Computed values

CMgN2 (space group R-3m, rhombohedral), ε_biax = -1% in the (0001) plane by G0W0+BSE => binding energy of the first direct exciton 1.596 eV, real part of the complex refractive index at 589 nm with excitonic effects 1.833
Li2O (space group P42/mnm) by HSE06+BSE => binding energy of the first direct exciton 0.680 eV, lowest bright exciton energy 4.562 eV, real part of the complex refractive index at 589 nm with excitonic effects 1.850 [measured: Li2O (Fm-3m): refractive index = 1.644 (at 589 nm, handbook value)]
Al3O6Sc (space group R-3, rhombohedral) by HSE06+BSE => binding energy of the first direct exciton 1.039 eV, lowest bright exciton energy 5.237 eV, real part of the complex refractive index at 589 nm with excitonic effects 1.941
BrC2NO (space group P-1, triclinic), at a pressure of 1.5 GPa by HSE06+BSE => binding energy of the first direct exciton 3.020 eV, lowest bright exciton energy 2.726 eV